| crystal | space group | case | theory | result | measured |
|---|---|---|---|---|---|
| trigonal HfS<sub>8</sub>SnTi<sub>2</sub> | P3m1, #156 | 3 GPa | r²SCAN+rVV10 | calculated direct gap E<sub>g</sub>,dir 0.630 eV | - |
| triclinic BrC<sub>2</sub>NO | P-1, #2 | 4.5 GPa | r²SCAN+D3(BJ) | calculated direct gap E<sub>g</sub>,dir 2.511 eV | - |
| In5N2P3 | Cm | (010) surface, 3.9 Å film | HSE06 | calculated direct gap E<sub>g</sub>,dir 2.463 eV | - |
| CaCdAsH | P63mc | +1.5% uniaxial strain along [11-20], other dimensions held | B1WC | calculated direct gap E<sub>g</sub>,dir 1.945 eV; strain energy E<sub>s</sub> 1.302 meV atom⁻¹; applied uniaxial stress (σ > 0 for tension) 1.536 GPa | - |
| BiNbO4 | Cmc21 | +1.5% biaxial strain in the (001) plane | HSE06 | calculated direct gap E<sub>g</sub>,dir 3.981 eV; strain energy E<sub>s</sub> 4.463 meV atom⁻¹; mean in-plane stress σ<sub>∥</sub> (positive = tensile) 3.811 GPa | BiNbO4 (P-1): optical gap = 3.36 eV (at an unstated temperature, by diffuse reflectance, on a polycrystal) |
| tetragonal AlP | P4<sub>2</sub>/mnm, #136 | +3% [001] uniaxial strain | evGW@r²SCAN | calculated direct gap E<sub>g</sub>,dir 2.389 eV | unstrained AlP (F-43m): smallest direct gap = 3.62 eV |
| Y2Si2O7 | P21/m | +1% biaxial strain in the (001) plane | HSE06 | calculated direct gap E<sub>g</sub>,dir 7.122 eV | - |
| monoclinic F<sub>4</sub>MoO | C2/c, #15 | - | HISS | calculated direct gap E<sub>g</sub>,dir 6.433 eV | - |
| 1T-PtS2 | P-3m1 | -1.5% biaxial strain in the (10-10) plane | r²SCAN+D3(BJ) | calculated direct gap E<sub>g</sub>,dir 0.966 eV | - |
| tetragonal AgSe<sub>8</sub>Y<sub>5</sub> | I-4, #82 | - | HSE12s | calculated direct gap E<sub>g</sub>,dir 2.602 eV; median photon energy of the optical transitions 5.300 eV | - |
| Bi3AsTe6 | R3m | - | evGW0@r²SCAN | calculated direct gap E<sub>g</sub>,dir 0.590 eV | - |
| monoclinic CdSe<sub>2</sub>Zn | Cm, #8 | - | HSE06 | calculated direct gap E<sub>g</sub>,dir 1.785 eV | CdSe2Zn (alloy, F-43m): band gap = 2.1 eV (experimental value quoted from Adachi's 2009 compilation) |
| monoclinic Se<sub>2</sub>SnTe<sub>2</sub>Zn<sub>2</sub> | P2, #3 | 4 GPa | HSE06 | calculated direct gap E<sub>g</sub>,dir 0.545 eV | - |
| SrO2 | Cmcm | -3% uniaxial strain along [100] | r²SCAN+D4 | calculated direct gap E<sub>g</sub>,dir 3.368 eV | - |
| monoclinic Cd<sub>2</sub>SeTe<sub>2</sub>Zn(010) slab | Cm, #8 | thickness t = 8.8 Å | LDA | calculated direct gap E<sub>g</sub>,dir 1.551 eV | - |
| wurtzite AlN | - | +2% [0001] uniaxial strain | HSE06 | calculated direct gap E<sub>g</sub>,dir 5.599 eV | unstrained AlN (wurtzite, P63mc): band gap = 6.1 eV (0 K) |
| tetragonal BGa<sub>3</sub>P<sub>4</sub> | I-42m, #121 | 3 GPa | PBEsol+D3(BJ) | calculated direct gap E<sub>g</sub>,dir 1.171 eV | - |
| tetragonal AlH<sub>5</sub>Na<sub>2</sub> | P4/mmm, #123 | (110) biaxial strain, ε = +2.4% | r2SCAN | calculated direct gap E<sub>g</sub>,dir 2.661 eV | - |
| chalcopyrite CuGaTe2 | I-42d | -1.5% uniaxial strain along [110] | r²SCAN+SOC | calculated direct gap E<sub>g</sub>,dir 0.533 eV | unstrained CuGaTe2 (chalcopyrite, I-42d): band gap = 1.23 eV |
| orthorhombic LaOS | Cmce, #64 | - | HISS | calculated direct gap E<sub>g</sub>,dir 3.602 eV | - |
| orthorhombic CN | Pnnm, #58 | (010) biaxial strain, ε = -4.5% | HSE06 | calculated direct gap E<sub>g</sub>,dir 6.550 eV; strain energy E<sub>s</sub> 89.22 meV atom⁻¹; mean in-plane stress σ<sub>∥</sub> (positive = tensile) -55.24 GPa | - |
| Pb2CdSn2S5 | R-3m | -1.5% biaxial strain in the (0001) plane | r²SCANh | calculated direct gap E<sub>g</sub>,dir 0.821 eV; strain energy E<sub>s</sub> 3.319 meV atom⁻¹; mean in-plane stress σ<sub>∥</sub> (positive = tensile) -1.465 GPa | - |
| Bi2SiN2O2 | P-3m1 | - | r2SCAN | calculated direct gap E<sub>g</sub>,dir 1.503 eV | - |
| rhombohedral Hg<sub>2</sub>Se<sub>4</sub>TeZn<sub>3</sub> | R3m, #160 | (0001) biaxial strain, ε = -1% | HSE06 | calculated direct gap E<sub>g</sub>,dir 0.617 eV; strain energy E<sub>s</sub> 1.679 meV atom⁻¹; mean in-plane stress σ<sub>∥</sub> (positive = tensile) -1.008 GPa | - |